Within r²SCAN, Ba1 F1 N1 Sr1 (R3m) is found to have a calculated E_g of 2.24 eV. Within PBEsol+SOC, gadolinium niobate (GdNbO4) (P2/c) is found to have a calculated E_g of 3.13 eV. When GdNbO4 (monoclinic fergusonite, C2/c) is measured, the band gap is 4.93 eV (powder, UV-vis diffuse reflectance). Within HSE06, C8H12N2O4S2Zn (P21) is found to have a calculated E_g of 5.39 eV. barium magnesium disilicate (Ba2MgSi2O7) (C2/c) was studied in HSE06, where its calculated E_g equals 6.25 eV. When Ba2MgSi2O7 (phase not stated) is measured, the band gap is 7.44 eV (approximate, host of Eu-doped phosphor, photoluminescence excitation).